Calculated properties

Ti(SeO3)2 (P21) was studied in r²SCAN+rVV10, where its net magnetic moment μ equals 0.0 μB per atom.

KBaSb (No. 62) was studied in r²SCAN+rVV10, where its theoretical energy band gap equals 1.2 eV.

CaEu2H6 (P-6) was studied in r²SCAN+U, with Eu²⁺ and U = 5 eV, where its bottom of the unoccupied 4f states (r2SCAN+U) equals 11.3 eV and its position of the highest occupied 4f level (r2SCAN+U) equals 1.3 eV.

A freestanding sheet of WMoS4 (-0.75% equibiaxial in-plane strain) was studied in HSE06@PBE, where its theoretical lowest direct bandgap equals 2.358 eV.

Within r²SCAN+rVV10, In2ZrBr6 (No. 87) is found to have a density of 4.70 g/cm^3, an energy above the convex hull of competing phases of 5 meV per atom and a cohesive energy of 3.48 eV atom⁻¹.

Pt4NiSi5 (No. 156) was studied in DFT (PBE), where its lattice parameter along the a axis equals 3.787 Å and its unit-cell parameter c equals 12.94 Å.

Y3GaC (No. 221) was studied in r²SCAN+rVV10, where its volume equals 23 Å^3/atom.

scheelite-type yttrium chromate(V) was studied in PBE+U, where its density equals 4.72 g/cm^3.

pyrite-type zinc disulfide was studied in r2SCAN meta-GGA, where its ε∞ equals 7.54, its min ω_opt(Γ) equals 77 cm⁻¹ and its maximum zone-center phonon frequency with LO-TO splitting equals 502 cm⁻¹.

Within DFT (PBEsol), MgGeO2 (No. 166) is found to have a harmonic mean of the directional hole effective masses of 0.489 mₑ, a polycrystalline shear modulus in the Voigt-Reuss-Hill approximation of 63.78 GPa, a Young's modulus (Voigt–Reuss–Hill average) of 165.8 GPa, a C11 of 215.4 GPa and a C12 of 78.63 GPa.

Zr3CN2 (No. 164) was studied in PET-MAD-S 1.6 (machine-learned potential), where its min. optical phonon freq. at Γ (imag. as negative) equals 129.6 cm⁻¹.

Within HSE06 hybrid DFT, SrGe2O (No. 186) is found to have a theoretical energy band gap of 1.3 eV.

Within r²SCAN with the coupling to phonons, Zr2Al (No. 140) is found to have a Sommerfeld constant γ from r2SCAN of 9.92 mJ/(mol K²).

Within r2SCAN meta-GGA, a freestanding sheet of ZrSSe (bilayer, parallel stacking, Se over Se) (remark: doubtful) is found to have an electron affinity of 5.2 eV.

LaCd2SbO6 (No. 148) was studied in r2SCAN meta-GGA, where its ΔHf equals -2.0 eV atom⁻¹.

Within PET-OMat-S (machine-learned potential), YNiSb (F-43m) (+3% uniaxial strain along [001]) is found to have a total energy per atom referenced to zero strain of 9.632 meV per atom and a σ_uniaxial (tensile > 0) of 4.594 GPa.

Within r²SCAN+U, K2Fe(SO4)F2 (No. 11) is found to have a maximum magnetic moment on an individual atom of 3.47 μB, a saturation magnetisation μ_0M_s of 0.00 T and a lowest energy among non-FM spin configurations, referenced to FM of -1 meV per magnetic atom.

Li3GdF6 (No. 129) was studied in r²SCAN+rVV10 (remark: the magnetic order is undecided), where its net magnetic moment μ equals 0.7 μB per atom.

InAlN2 (No. 160) was studied in DFT (PBEsol), where its CBM effective mass equals 0.13 mₑ.

Within AM05, In (I4/mmm) is found to have a theoretical energy band gap of 0.0 eV. Measurements on In (I4/mmm) find a band gap of 0 eV (a metal, no gap).

Within r2SCAN meta-GGA, Mg3NF3 (No. 221) is found to have a volume of 11 Å^3/atom. Measurements on it find a volume of 10.71 Å³/atom (diffraction).

Zr3B2N2 (R-3m) was studied in DFT (PBE), where its net magnetic moment μ equals 0.0 μB per atom.

Within r2SCAN meta-GGA, ZrIn (P4/nmm) is found to have a volume of 23 Å^3/atom.

fcc titanium (+1.6% biaxial (111) strain at constant perpendicular cell length) was studied in DFT (PBEsol), where its density of electronic states g(E) within roughly 0.2 eV on either side of the Fermi level equals 1.716 states/eV per atom, its mean carrier speed at the Fermi energy equals 3.406 10⁵ m/s, its ħω_p (directional average) equals 5.809 eV, its unscreened plasma energy in the basal plane equals 5.835 eV, its c-axis unscreened plasma energy equals 5.754 eV and its ρ0λ averaged over transport directions equals 5.457 10⁻¹⁶ Ω m². In experiments on unstrained Ti (P63/mmc), the plasma energy is 2.52 eV (Drude fit by eye to infrared optical constants).